Calculated properties

[r2SCAN+rVV10] Cr2CF2 in P6_3mc: average volume per atom = 10.6 Å^3/atom
[r²SCAN] full-Heusler YPd2Pb, (1 1 1) slab: γ_surf = 1.12 J/m²
[GGA-PBEsol] Li2Zn2AsP in P-4m2, superlattice period 1 + 1 (remark: doubtful): average ε∞ = 11.05, Tr(κL)/3 at room temperature = 6.821 W/m·K, κL perpendicular to c at room temperature = 6.946 W/m·K, c-axis lattice thermal conductivity at room temperature = 6.570 W/m·K, average κL at room temperature (isotopically pure) = 6.929 W/m·K, long-wavelength refractive index n∞ averaged over polarisation directions = 3.325
[r2SCAN+U] perovskite TmCrO3 (remark: 4f moments left out): max. atomic moment = 2.37 Bohr magnetons, volume magnetization μ0M = 0.00 T, E(lowest non-FM order) − E(FM) = -20 meV per magnetic atom [expt.: ordered moment 2.58 μB (for Cr, 4.2 K)]
[GGA-PBE] ordered CdI1.6Br0.4 in C2: net spin moment = 0.00 Bohr magnetons per atom
[PET-OMAD-S (machine-learned potential)] rock-salt CsCl: bulk modulus = 15 GPa [expt.: CsCl (Pm-3m): bulk modulus 18.1 GPa (single crystal, 298 K, from single-crystal elastic constants)]
[PBE+D3(BJ)] 1T-HfSe2, 2D sheet, thickness of 4 layers: cleavage energy = 0.45 J/m²
[GGA-PBE] YLuO3 in Pm-3m: harmonic average of the effective mass of holes over crystal directions = 0.621 m₀
[r2SCAN+U] Fe5Ge3O12 in P1 (remark: the magnetic order is undecided): max. atomic moment = 3.89 Bohr magnetons, volume magnetization μ0M = 0.00 T, E(lowest non-FM order) − E(FM) = -65 meV per magnetic atom
[SCAN] TaTiC2 in P4/mmm (remark: doubtful: it includes the strain energy of another functional's geometry): alloy formation enthalpy from the Fm-3m parent compounds TaC and TiC = -75.97 meV per atom
[r2SCAN+rVV10] NaBiSe2 in I4_1/amd: minimum optical vibrational frequency = -69 cm-1, maximum phonon frequency ω_max at Γ (with NAC) = 196 cm-1
[vdW-DF-C09] Cu2InAlO4 in C2/m, (010) surface, 6.1 Å film: surface electron affinity (EA) = 4.42 eV
[r²SCAN] CdS in P6_3/mmc: average volume per atom = 20.5 Å^3/atom [expt.: CdS (F-43m): volume 24.81 Å³/atom (diffraction)]
[r2SCAN+rVV10] La3In3SnTe7 in R3: net spin moment = 0.00 Bohr magnetons per atom
[r2SCAN+rVV10] IrTeCl in P6_3/mmc: average volume per atom = 25.1 Å^3/atom
[r²SCAN] CsRb2TlV2O6F2 in P-3m1: theoretical density = 4.34 g/cm³, cohesive energy = 4.78 eV/atom